Simulation summary

formula & symmetry & theory & estimated position of the lowest-energy 4f–5d absorption of trivalent cerium [eV] \\
\hline
NaLiCaI4 & P4122 & PBEsol ΔSCF, scaled to measurement & 3.30 \\
monoclinic Ba₅B₃O₉Br & P2₁ & r2SCAN+U ΔSCF, scaled to measurement & 3.29 \\
trigonal Y₃BaSi₈CN₁₃ & P3 & r2SCAN+U ΔSCF, scaled to measurement & 2.24 \\
Sr3GeO5 & P4/ncc & r2SCAN+U ΔSCF, scaled to measurement & 3.01 \\
monoclinic Lu₃Ba₄NaH₆O₆ & P2₁/c & r2SCAN+U ΔSCF, scaled to measurement & 2.06 \\